CoPt2Ge4 [C2/m] by r²SCAN -> nearest-neighbour Co–Ge distance 2.39 Å, nearest-neighbour Pt–Ge distance 2.51 Å
YSc3O6 [Ia-3] by GGA-PBEsol -> heat of formation -3.62 eV/atom
K2TiSi3O9 [R3] by r²SCAN -> centre wavenumber of the strongest Raman band 909 cm^-1, integrated intensity of the strongest Raman line as a percentage of the total 11, scattering efficiency per unit path length and solid angle of the strongest Raman peak 24 ×10⁻⁹ per cm per sr, Raman efficiency summed over all modes 220 ×10⁻⁹ per cm per sr, average electronic permittivity εel 2.81
InGaHf3N3SeCl [P-3], wavelength: 633, thickness: 10 by r²SCAN+rVV10 -> redness (a*) -3, CIELAB b* 51, CIELAB chroma 51, flat-surface absorptance averaged over the solar spectrum 42 %, visible light transmittance of a film 10 nm thick 66 %, width of the hyperbolic energy window 1.65 eV
Ta2Co3Cu [R-3m], +6.75% shear strain between [0001] and [1-100] by EAM (force field) -> total energy per atom referenced to zero strain 12.09 meV per atom, shear stress σs 4.400 GPa
NpOBr2 [Cm] by r²SCAN+rVV10 -> computed Eg 0.99 eV
HfTiCu [I4mm], -1.5% uniaxial strain along [100] by GGA-PBEsol -> frequency of the lowest Γ-point optical mode (negative values denote imaginary frequencies) 139.6 cm^-1
YCo4P2 [P42/mnm] by r²SCAN+SOC -> μ_orb of Co (spins ∥ c) 0.063 μ_B, orbital moment μL of Co for spins parallel to the a axis 0.058 μ_B
Mn3Pt [I4/mmm] by r²SCAN -> stiffness matrix element C11 180 GPa, stiffness matrix element C12 88.5 GPa, stiffness matrix element C13 99.9 GPa, stiffness matrix element C33 178 GPa, stiffness matrix element C44 104 GPa, stiffness matrix element C66 101 GPa
LaPdAs [I41md] by r²SCAN -> heat of formation -1.36 eV/atom
Ag6ZnAl [P-6m2] by r²SCAN -> mean Bader charge on silver atoms -0.23 e, mean Bader charge on zinc atoms 0.35 e, mean Bader charge on aluminum atoms 1.03 e
CoSi2(110) (Fm-3m)/SiC2N4(110) (Pn-3m) Schottky contact by r²SCAN+rVV10 with HSE06 band edges (remark: this method failed a lab check: a barrier's change between two metals on one substrate) -> electron barrier height 3.03 eV, hole barrier height 2.53 eV
Cr3AgSe8 [C2/m], spins ferromagnetic by r²SCAN+rVV10 -> N(E) within ~0.4 eV of EF 0.393 states/eV per atom, spin polarization near EF 49.69 %, max. atomic spin moment ms 3.141 μ_B
Ta3NbGa2C2 [P3m1] by r²SCAN -> modulus of elasticity in shear 120 GPa, elastic modulus (E) 300 GPa, Poisson's ratio ν 0.26, D_calc 11.6 g cm⁻³, bulk modulus of elasticity 204 GPa, universal anisotropy index (5G_V/GR + KV/KR − 6) 0.30
B2 CdO by r²SCAN (remark: has imaginary modes; without LO-TO splitting) -> highest-frequency Γ mode without LO–TO splitting 126 cm^-1; vs measured: CdO (rocksalt, Fm-3m): highest zone-centre phonon = 262 cm⁻¹ (infrared measurements)
CaMnFeGe2 [I-4m2] by r²SCAN -> mean Bader charge on calcium atoms 1.41 e, mean Bader charge on manganese atoms 0.48 e, mean Bader charge on iron atoms 0.19 e, mean Bader charge on germanium atoms -1.04 e